{"compound": "Mo2YSi2C", "space_group": "No. 123", "method": "r²SCAN", "width of the photon-energy range with indefinite permittivity [eV]": 0.00, "chroma √(a*² + b*²)": 11, "lightness in CIE L*a*b* colour space": 79, "colour coordinate a*": -2, "b*": 10, "lowest principal plasma energy [eV]": 3.89}
{"compound": "α-tantalum hemicarbide", "method": "GGA-PBEsol", "lattice constant a [Å]": 3.095, "lattice parameter c [Å]": 4.922, "ρ [g/cm3]": 15.21, "mean nearest-neighbor separation [Å]": 2.178, "shortest C–neighbor distance in the first coordination shell [Å]": 2.178, "distance from C to its farthest first-shell neighbor [Å]": 2.178, "lab value": "a = 3.091 Å (α, hexagonal), density 15.1 g/cm³ (298 K)"}
{"compound": "Na3NbSe4", "space_group": "I-43m", "method": "GGA-PBE", "ρ [g/cm3]": 3.74, "energy relative to competing phases [meV/atom]": -28, "cohesion energy [eV per atom]": 3.56}
{"compound": "lanthanum oxyselenide", "space_group": "No. 164", "method": "r²SCAN", "ρ [g/cm3]": 6.20, "energy relative to competing phases [meV/atom]": -117, "cohesion energy [eV per atom]": 6.61}
{"compound": "NaCl-type potassium iodide", "method": "GGA-PBEsol", "G_Hill [GPa]": 6.08, "E_Hill [GPa]": 15.64, "single-crystal elastic constant C11 [GPa]": 29.61, "single-crystal elastic constant C12 [GPa]": 3.45, "single-crystal elastic constant C44 [GPa]": 3.43, "Poisson's ratio from the Hill-averaged bulk and shear moduli": 0.286, "lab value": "shear modulus 5.91 GPa (rock salt, single crystal, 300 K, Hill average of single-crystal constants, ultrasonic pulse), Young's modulus 14 GPa, C11 27.1 GPa (cubic, single crystal, 300 K), C12 4.5 GPa (NaCl type, single crystal, 298 K), C44 3.7 GPa (rocksalt), Poisson's ratio 0.283 (rock salt, single crystal, 300 K, Hill average of single-crystal constants, ultrasonic pulse)"}
{"compound": "In2Ca4N", "space_group": "No. 141", "method": "r2SCAN+rVV10", "magnetic moment per atom [Bohr magnetons per atom]": 0.00}
{"compound": "Ca2GaSn", "space_group": "Amm2", "method": "r²SCAN", "volume per atom [Å³/atom]": 28.3}
{"compound": "B2 RhMg", "method": "GGA-PBEsol", "remark": "doubtful", "electron-phonon coupling constant λ": 0.190}
{"compound": "phosphorus-doped MoS2 with a dopant concentration of 10^17.85 cm⁻³, grown at 680 °C and anion share 0.65", "method": "VASP (PBEsol with hybrid band edges)", "base-10 logarithm of the hole concentration per cm³": 16.37, "log₁₀ of the solubility C_sol in cm⁻³": 17.20, "chemical-potential supersaturation [eV]": 0.209}
{"compound": "K2Bi2Ta2WO12", "space_group": "Pc", "method": "r2SCAN with spin-orbit coupling", "relative weight of the Rashba component in the r2SCAN conduction-band-edge spin texture [%]": 50, "single-axis share of the spin texture at the conduction band minimum in r²SCAN [%]": 100, "r²SCAN-calculated overall uniaxial share of spin polarisation at the conduction band edge [%]": 100, "valence-band-edge valley splitting calculated with r²SCAN [meV]": 0.000}
{"compound": "lead orthovanadate", "space_group": "No. 166", "method": "r2SCAN+rVV10", "volume per atom [Å³/atom]": 14.3, "lab value": "volume 16.27 Å³/atom (diffraction)"}
{"compound": "LiGe2Br5", "space_group": "C2/c", "method": "r2SCAN+rVV10", "formation energy from the elements [eV per atom]": -0.84}
{"compound": "Hg2La2I", "space_group": "No. 194", "method": "r2SCAN+rVV10", "remark": "the magnetic order is undecided", "magnetic moment per atom [Bohr magnetons per atom]": 0.13}
{"compound": "NbCu3", "space_group": "Pm-3m", "method": "GGA-PBEsol", "lowest zone-centre optic mode frequency (negative when imaginary) [cm^-1]": 89.03}
{"compound": "Ru3NbAl2", "space_group": "No. 123", "method": "PET-OMAD-S (machine-learned potential)", "formation energy from the elements [eV per atom]": -0.60}
{"compound": "GeSiH", "space_group": "No. 164", "method": "r2SCAN+rVV10", "computed E_gap [eV]": 1.57}